Na
First ionization energy: 5.14 eV

Mg
First ionization energy: 7.65 eV

Al
First ionization energy: 5.99 eV

Si
First ionization energy: 8.15 eV